Calculated properties

tetragonal HfZrCu [P4/mmm] by DFT-r2SCAN => incompressibility 121 GPa
rhombohedral TeSe2 [R-3m] by r2SCAN+rVV10 => incompressibility 30 GPa
orthorhombic ordered Hf0.5Zr1.5Ni [Fmm2] by DFT-r2SCAN => incompressibility 128 GPa
tiemannite (mercuric selenide) by DFT-r2SCAN => incompressibility 50 GPa; vs measured: bulk modulus = 51.6 GPa (zinc blende, high-pressure elastic constant measurement)
hexagonal Ta2Ti2VN5 [P-6m2] by DFT-PBEsol => incompressibility 319 GPa
hexagonal NbSi2N4 [P6_3/mmc] by DFT-r2SCAN => incompressibility 106 GPa
MgBe4Se2S3 [Imm2] by r2SCAN+rVV10 => incompressibility 83 GPa
TbZrSb [I4/mmm] by r2SCAN+rVV10 => incompressibility 87 GPa
monoclinic Sc3Al3N2O6 [C2/m] by DFT-PBEsol => incompressibility 188 GPa
anti-Ruddlesden–Popper Ca4As2O by DFT-r2SCAN => incompressibility 62 GPa
rhombohedral Y3BiRu4O14 [R-3m] by DFT-r2SCAN => incompressibility 201 GPa
monoclinic Mg2RhGe2 [C2/m] by DFT-r2SCAN => incompressibility 89 GPa
tetragonal Ti2FeNi9 [P4/mmm] by PET-OMat-S (machine-learned potential) => incompressibility 189 GPa
orthorhombic SrRh5As2 [Immm] by DFT-r2SCAN => incompressibility 154 GPa
Sb3O4F [P2/c] by r2SCAN+rVV10 => incompressibility 42 GPa
trigonal Y2Sc4S9 [P-3c1] by DFT-r2SCAN => incompressibility 82 GPa